DFT results

- Sc₄Se₈Y₃ in R3̄m: DFT-r2SCAN minimum plasma frequency over polarization directions 3.93 eV, intermediate principal plasma energy normalized to the largest 1, α_sol (flat surface) 52 %, light transmittance τ_v of a layer of thickness 10 nm under daylight illumination 85 %, −ε_1/ε_2 at 633 nm 0.06, spectral reflectance at 633 nm 22 %
- CaZn₅Zr₄ in P4/mmm: DFT-r2SCAN bulk resistivity times mean free path along the axis where the product is largest 160 ×10⁻¹⁶ Ω m²
- B₂Rh₃Sc in P6/mmm: DFT-r2SCAN intraband plasma frequency 3.98 eV, Fermi velocity v_F (rms) 5.09 ×10⁵ m/s, plasma frequency along the direction where it is lowest 3.56 eV, ω_p,max 4.70 eV
- ThOs2B2 in Fddd: DFT-r2SCAN density 13.89 g/cc, energy above the lowest-energy combination of other phases -93 meV per atom, cohesive energy E_c 7.49 eV/atom, density of states at the Fermi level 0.27 per eV per atom
- Ag₂InScSe₄ in I4̄: r²SCAN+rVV10 mean Bader charge on silver atoms 0.34 e, mean Bader charge on scandium atoms 1.76 e, mean Bader charge on indium atoms 1.16 e, mean Bader charge on selenium atoms -0.90 e
- O₅Ti₄ in I4/m: r²SCAN+U formation energy relative to the convex hull 10 meV per atom, density 4.74 g/cc
- InOPZn in Pmc2₁: DFT-HSE06 (remark: doubtful: it includes the strain energy of another functional's geometry) E_f -0.77 eV/atom
- GaIrSc₂ in Fm3̄m: DFT-r2SCAN reflectance dip wavelength 530 nm, R_min at the reflectivity dip 29 %
- MnAl in P4/mmm: DFT-HSE06 (remark: doubtful) lowest Γ-point phonon frequency excluding acoustic modes (imaginary reported as negative) 279.8 cm⁻¹
- CrMn₂Si₆ in C222: DFT-r2SCAN mean Bader charge on chromium atoms 0.44 e, mean Bader charge on manganese atoms 0.17 e, mean Bader charge on silicon atoms -0.13 e
- Y3Mg2Au3In in Amm2, (011) surface, ending in YMg over Au and, on the other side, ending in In over Au: DFT-r2SCAN average surface energy 1.24 J/m², average of the principal surface stresses (mean of both faces, tension positive) 0.7 N/m
- Ba₂N₈Si₅ in Pmn2₁: DFT-r2SCAN calculated bandgap 3.34 eV [measured: optical gap = 4.43 eV (at an unstated temperature, by diffuse reflection, on a powder)]
- Ir₅Ru in Cmmm: DFT-r2SCAN volume 14.1 Å³ per atom
- BaTe₃Th in Pnma, temperature: 900, bands: hse06, carriers: holes, doping: 19: phonons at Γ and the response to a field (r²SCAN) relative permittivity ε_r (static, AMSET input) 17.2, effective phonon energy for polar optical scattering 15 meV
- Cs3KCd2F9 in P-3m1: DFT-r2SCAN ⟨μ_spin(Cd)⟩ including induced moments 0.18 μ_B
- Ge₄Pd₃Zr in Pm: DFT-r2SCAN density of states within about 0.2 eV of the Fermi energy 0.513 states/eV per atom
- In0.5Lu1.5O3 in Ia-3, random alloy: DFT-r2SCAN E_f -3.34 eV/atom
- Al₄CuPtRh₂ in R3̄m: DFT-PBEsol lowest Γ-point phonon frequency excluding acoustic modes (imaginary reported as negative) 81.52 cm⁻¹
- Mg₃RuY₄ in P4/mmm: DFT-r2SCAN Bader volume averaged over Y sites 21.1 Å³, Bader volume averaged over Mg sites 29.2 Å³, Bader volume averaged over Ru sites 33.4 Å³
- C₃Nb₂Ta₄Zn₃ in C2/c: DFT-r2SCAN EFG tensor eigenvalue V_zz for Nb 5.75 ×10²¹ V/m², asymmetry parameter of the electric field gradient at Nb 0.06, absolute value of eQV_zz/h at the niobium nucleus 44.5 MHz, highest nuclear quadrupole resonance frequency of niobium 7.41 MHz
- Cu₃O₅Sr₂ in Cmmm: DFT-r2SCAN VB1–VB2 splitting in the spin channel of the VBM 0.29 eV
- gamma-O₇Si₂Y₂: r²SCAN+D3(BJ) calculated bandgap 5.62 eV
- Mn₄N₃ in I4/mmm: DFT-r2SCAN magnetic moment 0.11 μB per atom
- Cu₂Hf₃PdZn₃ in P6̄2m: DFT-r2SCAN density of states within about 0.4 eV of the Fermi energy 0.635 states/eV per atom